[DFT (r2SCAN)] orthorhombic Pt3Si: density = 17.16 g/cc, cohesive energy = 5.96 eV per atom, DOS at E_F = 0.23 per eV per atom; vs experiment: density 17.19 g/cm³ (β, CFe3 type)
[GLLB-SC] SnPbSTe (No. 160), (0001) plane strained biaxially by +1.2%: theoretical E_gap = 0.44 eV
[r2SCAN+rVV10] Na2ZnAc2S5 (P3m1): volume = 25.6 Å^3/atom
[r2SCAN+U] ZnFe3O10P2 (No. 14): maximum on-site magnetic moment = 3.91 μB, J_s = 0.00 T, energetic preference for ferromagnetism over the lowest-lying alternative ordering = -81 meV per magnetic atom
[DFT (r2SCAN)] CsK2Ag3P2 (R-3m): r2SCAN-calculated ε_inf = 6.96
[DFT (PBEsol)] ZnCdSSe (No. 160): density = 5.115 g/cc, average nearest-neighbor distance = 2.439 angstrom, cell length a = 4.016 angstrom, c-axis length = 20.14 angstrom, average Cd-site bond length (4 nearest neighbors) = 2.560 angstrom
[DFT (PBE)] rock-salt CaS (No. 225): volume = 23.3 Å^3/atom; vs experiment: volume 23.03 Å³/atom (diffraction)
[hybrid DFT (HSE06)] Zn2CaAs2 (No. 164): theoretical E_gap = 1.29 eV
[DFT (PBEsol)] Mo2WNb (No. 225) (remark: without LO-TO splitting): highest-frequency Γ mode without LO–TO splitting = 250 cm⁻¹
[r2SCAN+rVV10] Be2MgCl6 (No. 15): lowest optical phonon frequency = 78 cm⁻¹, frequency of the highest optical mode at the Γ point (LO–TO splitting included) = 645 cm⁻¹, total bandwidth of hyperbolic dispersion = 280 cm⁻¹, lowest IR-active phonon frequency = 131 cm⁻¹
[LAK] Al4RhNi3 (No. 229): volume = 12.6 Å^3/atom
[DFT (r2SCAN)] Mo2Zr2CN (No. 119), keeping the Ti2Mo2CN lattice: ρ × λ parallel to the c axis = 18.63 10⁻¹⁶ Ω m²